## Hf2Ni2Pt (P4/mbm, #127)
r²SCAN results
volume: 15.4 Å3/atom

## ZrCu2Si2 (Fmmm, #69)
PET-OMAD-S (machine-learned potential) results
volume: 14.0 Å3/atom

## Cs2PtAs (Amm2, #38)
r2SCAN+rVV10 results
volume: 35.1 Å3/atom

## MoO(PO4) (Fdd2, #43)
r2SCAN+U results
volume: 12.6 Å3/atom
experiment: MoO(PO4) (Cc): volume = 12.23 Å³/atom (300 K, diffraction)

## Cu3Ga (P6_3/mmc, #194)
r²SCAN results
volume: 12.1 Å3/atom

## AlSiSe (R-3m, #166)
r2SCAN+rVV10 results
volume: 23.4 Å3/atom

## CsCuCdS2 (Cmme, #67)
LDA+U results
volume: 24.5 Å3/atom

## distrontium germanide (Sr2Ge) (Fm-3m, #225)
r²SCAN results
volume: 37.2 Å3/atom
experiment: Sr2Ge (Pnma): volume = 33.67 Å³/atom (diffraction)

## BaO (P63/mmc)
TPSS results
volume: 24.9 Å3/atom

## La3Te4 (I-43d)
r²SCAN results
volume: 32.8 Å3/atom
experiment: volume = 31.79 Å³/atom (diffraction)

## Sr12Co4MnGa6IrAs6O18 (C222, #21)
r²SCAN results
volume: 15.1 Å3/atom

## Nb7Sn (I4/mmm), +2.4% biaxial strain in the (110) plane
PBEsol results
volume: 18.3 Å3/atom

## HfTa3V4 (P4/mmm, #123)
PBEsol results
volume: 15.8 Å3/atom

## Y2Ir3CuAl4 (P-4m2)
r²SCAN results
volume: 17.6 Å3/atom

## Al2PAs (P-4m2)
MS1 results
volume: 21.9 Å3/atom

## (ClOF3)(ClF3) (P2_12_12_1, #19)
r2SCAN+rVV10 results
volume: 15.0 Å3/atom

## Ba2Mg4AlGe3 (P-4m2, #115)
r²SCAN results
volume: 25.1 Å3/atom

## Pd4AgSn (C2/m)
r²SCAN results
volume: 16.0 Å3/atom

## WRh5 (Cmmm, #65)
r²SCAN results
volume: 14.0 Å3/atom

## In3Ga3As4Sb2 (P3m1, #156)
PBEsol results
volume: 27.4 Å3/atom

## Cu2InAuSn2 (P-4m2)
BEEF-vdW results
volume: 21.7 Å3/atom

## FeTiF6 (C2)
r2SCAN+U results
volume: 12.7 Å3/atom

## CuInSnS4 thiospinel (Imma, #74)
r²SCAN results
volume: 20.8 Å3/atom

## Ta2Ru (P-3m1, #164)
r²SCAN results
volume: 16.3 Å3/atom

## Cm2Tl3Pb3 (Pmmm, #47)
r²SCAN results
volume: 28.2 Å3/atom

## bismuth niobate (BiNbO4) (Pnna, #52)
r²SCAN results
volume: 14.0 Å3/atom
experiment: volume = 13.83 Å³/atom (diffraction)

## InGeO (C2/m)
r²SCAN results
volume: 19.9 Å3/atom

## NaLi2In6 (Immm, #71)
r²SCAN results
volume: 24.0 Å3/atom

## ScGaAlN3 (Imm2), at 5 GPa
PBEsol results
volume: 9.5 Å3/atom

## Bi2Te3-type In2Te3 (R-3m), +2.4% uniaxial strain along [0001]
r2SCAN+D3(BJ) results
volume: 31.4 Å3/atom
experiment: unstrained In2Te3 (F-43m): volume = 35.18 Å³/atom (diffraction)

## GeHfO3 (Pm-3m, #221)
rev-vdW-DF2+U results
volume: 13.6 Å3/atom

## Ba2MgCu3Sb2P2 (Pmm2, #25), (1,1) superlattice
PET-OMAD-S (machine-learned potential) results
volume: 21.3 Å3/atom